r2SCAN+rVV10 gives Ni₃Si(100) [Pm-3m] grown on ThCl₄(101) [I4₁/amd] (remark: this method failed a lab check: work of separation) a work of separation W_sep of 0.945 J m⁻².
HSE06 hybrid DFT gives TiN (space group No. 194) a volume of 10 Å³ per atom. As measured, TiN (Fm-3m) has a volume of 9.51 Å³/atom (diffraction).
r2SCAN + SOC gives electron transport in half-Heusler DyAuPb (remark: The undoped crystal's own electrons and holes change the coefficient by 10 μV/K or more up to 10²⁰ per cm³ at 300 K, up to 10²⁰ at 600 K and up to 10²⁰ at 900 K, and the second set's often at heavier doping and lower temperature too. Those values hang on the overlap, and on giving electrons and holes the same relaxation time. r2SCAN can close a real gap. In the DFT code and without spin-orbit coupling, HSE06 gives these bands no gap) a maximum S²σ/τ at room temperature of 11 ×10¹⁰ W/(m K² s), a maximum S²σ/τ at 600 K of 37 ×10¹⁰ W/(m K² s) and a maximum S²σ/τ at 900 K of 74 ×10¹⁰ W/(m K² s).
r2SCAN+U gives LiMnFeF₆ (space group No. 150) a high-frequency edge of the phonon DOS of 577 cm^-1, a highest longitudinal-optic mode frequency at the Brillouin zone centre of 577 cm^-1, a ⟨ωph⟩ of 279 cm^-1, a Debye temperature ΘD based on the mean phonon frequency ⟨ω⟩ of 535 K, a maximum phonon gap of 0 cm^-1 and a zero-point energy (ZPE) of 51.8 meV per atom.
r2SCAN+U gives NaLi₂MnAl₃O₇ (space group No. 160) a B0 of 144 GPa.
r2SCAN+rVV10 gives ZnSn₂As₃ (space group No. 9) a resistivity–mean free path product along the worst axis of 42.3 ×10⁻¹⁶ Ω m².
r2SCAN+rVV10 predicts that SiTe2 (space group P21/c) has a Si root mean square displacement (1D RMSD) at 0 K of 0.053 angstrom and a Te root mean square displacement (1D RMSD) at 0 K of 0.046 angstrom.
r2SCAN meta-GGA gives HfMo₃ (space group No. 71) an EFG Vzz (Hf) of 3.50 ×10²¹ V/m², a ηQ(Hf) of 0.25, a magnitude of the Hf quadrupole coupling constant of 285 MHz and a highest zero-field quadrupole resonance frequency of the Hf nuclei of 60.7 MHz.
r2SCAN meta-GGA gives the vacancy–B complex (V_N–B_Si) in beta-Si₃N₄ (remark: B_Si–v_N(-2) has rearranged away from the named sites) a binding energy of the complex for B_Si⁻ + V_N⁻ ⇌ (B_Si-V_N)²⁻ (> 0 is attractive) of -0.63 eV.
r2SCAN+rVV10 predicts that RbAgAl₂I₈ (space group No. 147) has a Rb 4p orbital occupancy per atom of 6.0, a mean energy of the filled rubidium 4p states measured from the valence band edge of -10.51 eV, an Ag 4d orbital occupancy per atom of 9.9, a mean energy of the filled silver 4d states measured from the valence band edge of -2.61 eV, an Al 3p orbital occupancy per atom of 1.8 and an I 5p orbital occupancy per atom of 5.3.
r2SCAN meta-GGA predicts that ScTi₅Sn₃ (space group No. 193) has a maximum integrated spin magnetization within an atomic sphere of 0.84 μB.
r2SCAN meta-GGA predicts that YCo2Ge4 (space group Pnma) has an average Bader volume per Y atom of 14.2 Å3, an average Bader volume per Co atom of 13.2 Å3 and an average Bader volume per Ge atom of 17.0 Å3.
r2SCAN+rVV10 predicts that Co₂NbTe₃ (space group No. 11) has a volume of 23 Å³ per atom.
HSE06 hybrid DFT gives BaWO₄ (space group No. 63) a calculated Eg (direct) of 3.54 eV, a calculated band gap with SOC of 3.43 eV and a calculated spin-orbit-corrected direct band-gap energy of 3.48 eV.
DFT (PBEsol) predicts that Mg₄NiPd₂Ag (space group No. 166) has a calculated energy gap of 0.0 eV.
HSE06 hybrid DFT gives NbSeS (space group No. 160) a calculated energy gap of 0.6 eV.
r2SCAN+rVV10 predicts that C(100) [Fd-3m] grown on AgAlO₂(11-20) [P6₃/mmc] has a work of separation W_sep of 1.84 J m⁻², a minimum atom–atom distance between film and substrate of 1.44 angstrom and an interface dipole potential of 1.27 eV.
an estimate of Ce³⁺'s light (r2SCAN+U ΔSCF and a learned potential's force constants) gives barylite-1O (BaBe₂Si₂O₇) an estimated Stokes shift for trivalent cerium of 0.13 eV and an est. emission FWHM per band (Ce³⁺ doublet, 300 K) of 152 meV.
r2SCAN meta-GGA gives a (012)-oriented surface of Rb₄Pt₃S₅ (space group No. 69) an E_surf of 0.3 J m⁻².
vdW-DF-C09 predicts that a freestanding sheet of VSnS₂Se₂ (space group No. 10) (2L) has an energy of cleavage of 0.4 J m⁻².
r2SCAN+rVV10 predicts that AgGaSnSe4 (space group I-4) has a C16 of 0.6 GPa.
HSEsol+SOC predicts that Ta₂Cr (space group No. 139) (uniaxial strain ε = +0.5% along [110]) has a calculated energy gap of 0.0 eV.
r2SCAN meta-GGA predicts that Sr₅Mg₄Zn (space group No. 123) has a colour parameter L* of 82, an a* of -5, a CIE 1976 b* coordinate of 1 and a CIELAB chroma C* of 5.
r2SCAN meta-GGA gives B2 ScCu (space group No. 221) an ε″ (interband, 0.5 eV) of 86, an ε″ (interband, 0.75 eV) of 28, an ε″ (interband, 1 eV) of 9.9, an ε″ (interband, 1.25 eV) of 6.6, an ε″ (interband, 1.5 eV) of 5.7 and an ε″ (interband, 2 eV) of 6.5.